GaₓB₁₋ₓN (x = 0.633) in P6₃mc, #186, random alloy by DFT-r2SCAN (remark: The cell didn't keep the structure that is given, since its atoms lie 0.28 Å (rms) from their sites, so its values are those of a distorted form) → average volume per atom 9.3 Å³/atom
spinel magnesium chromite by BLYP → average volume per atom 10.8 Å³/atom [experiment: volume = 10.33 Å³/atom (diffraction)]
LuRa₂SbO₆ in Fm-3m, #225 by DFT-r2SCAN → formation energy relative to the convex hull 0.0 meV/atom, cohesive energy 5.56 eV per atom, mass per unit volume 9.28 g cm⁻³, formation energy E_f calculated with spin–orbit coupling (SOC) -2.867 eV per atom
Al₂ZnIr₃ in P4/mmm, #123 by DFT-r2SCAN → G 131 GPa, Young's modulus of elasticity 334 GPa, Poisson's coefficient ν 0.27, mass per unit volume 14.4 g cm⁻³, bulk modulus under hydrostatic loading 245 GPa, A^U 0.04
Ni₂Ge₃O₈ in C2/m, #12, absolute temperature 600 K by r2SCAN+U → phonon thermal conductivity in the a direction inside one 100 nm grain 3.6 W/(m K), lattice thermal conductivity κL of an individual 100 nm crystallite along the b axis 6.5 W/(m K), κL ∥ c (within one 100 nm grain) 6.7 W/(m K)
pyrochlore ytterbium pyrogermanate by r2SCAN and HSE06 → centre of the most intense infrared absorption band 402 cm⁻¹, intensity of the strongest infrared line 3438 km/mol, sum of infrared (IR) band intensities 8376 km/mol, maximum polar-mode LO frequency ωLO 714 cm⁻¹
Ir₅Rh₇ in Cmmm, #65 by DFT-r2SCAN → bulk modulus B0 323 GPa
calcium fluoride (CaF₂) in P6₃/mmc, #194 by DD-RSH-CAM → theoretical direct band gap 11.71 eV [experiment: CaF2 (Fm-3m): smallest direct gap = 12.1 eV (far-UV reflectance)]